Simulation summary

r2SCAN meta-GGA gives Zn2Pd3Mn (Cmmm) a N(E_F) of 0.20 per eV per atom.
r2SCAN meta-GGA gives SnPb2Se3 (Immm) a calculated band-gap energy of 0.19 eV. In experiments on SnPb2Se3 (alloy, Fm-3m), the band gap is 0.1 eV (film, doped, 2 K, infrared Landau-level magneto-spectroscopy).
r2SCAN meta-GGA predicts that AuPdLa2 (Amm2) has a calculated band gap including spin-orbit coupling of 0.00 eV.
r²SCAN+U gives galaxite (Al2MnO4) (at T = 300 K) a percentage ratio of third-order to harmonic forces under classical thermal sampling of 12, a percentage contribution of four-phonon processes to the scattering of heat-carrying phonons of 3 and a coherence contribution to lattice thermal conductivity in percent of 4.
r²SCAN with HSE06 band edges predicts that C on O's site in CaH2P2O7 (C2/c) (site 4e at 0 0.53 0.25) (remark: further charges may be stable) has a number of unpaired electrons (q = +4) of 0.00, a number of unpaired electrons (q = +2) of 0.00, a number of unpaired electrons (q = 0) of 0.00, a number of unpaired electrons (q = -1) of 1 and a number of unpaired electrons (q = -2) of 0.00.
r²SCAN+rVV10 predicts that Y4SiTe2Se (P2/m) has a single-crystal elastic constant C11 of 125 GPa, a single-crystal elastic constant C12 of 34.9 GPa, a single-crystal elastic constant C13 of 49.3 GPa, a single-crystal elastic constant C22 of 128 GPa, a single-crystal elastic constant C23 of 50.8 GPa and a single-crystal elastic constant C33 of 114 GPa.
r2SCAN meta-GGA gives AlCoPu (Amm2) a volumetric mass density of 10.5 g/cm^3.
r²SCAN+U gives MnCuAg2F8 (C2) a volumetric mass density of 4.94 g/cm^3.
r2SCAN meta-GGA gives TiB2 (I4_1/amd) a volumetric mass density of 4.55 g/cm^3, a cohesive energy E_c of 6.78 eV per atom and an electronic density of states at the Fermi level N(E_F) of 0.048 per eV per atom. Experiment gives TiB2 (P6/mmm) a density of 4.5 g/cm³ (pore-free) and a cohesive energy of 445 kcal/mol (derived from formation enthalpy at 298 K).
HSE06+SOC gives electron transport in Dion–Jacobson Nb3Ca2RbO10 a thermopower at 600 K for a doping level of 1e+18 cm⁻³ of -501 μV K⁻¹, a thermopower at 600 K for a doping level of 1e+19 cm⁻³ of -304 μV K⁻¹, a thermopower at 600 K for a doping level of 1e+20 cm⁻³ of -128 μV K⁻¹ and a thermopower at 600 K for a doping level of 1e+21 cm⁻³ of -41 μV K⁻¹.
r²SCAN+U+rVV10 predicts that NiO2 (P6_3mc) (at T = 300 K) has an a-axis phonon thermal conductivity κ_ph of 410 W m⁻¹ K⁻¹, a lattice thermal conductivity along the b axis of 410 W m⁻¹ K⁻¹ and a lattice thermal conductivity along the c axis of 3.5 W m⁻¹ K⁻¹.
HISS predicts that Sn on the vanadium site (site 1 of 2) in ZrV2MgO6 (R3) (substitution level 1/8) (remark: doubtful) has a calculated widest band gap in the vicinity of the Fermi level of 2.602 eV.
BEEF-vdW gives a neutral Br-on-Ir antisite defect in IrK2Br6 (C2/m) (36 atoms per supercell) (remark: doubtful) a total spin magnetic moment of the cell of 1.63 Bohr magnetons.
r²SCAN+D3(BJ)-ATM+SOC gives Al2IrSr2 (C2/m) (using the Sr2IrGa2 cell parameters) a density of states N(E) averaged over approximately E_F ± 0.2 eV of 0.609 states/eV per atom.
r2SCAN meta-GGA predicts that Co2FeGe (P4/mmm) has a shortest Co–Fe bond length of 2.47 Å and a shortest Co–Ge bond length of 2.47 Å.
r²SCAN with HSE06 band edges gives Eu on Al's site in AlN (P42/mnm) a number of unpaired electrons (q = +1) of 5, a number of unpaired electrons (q = 0) of 6 and a number of unpaired electrons (q = -1) of 7.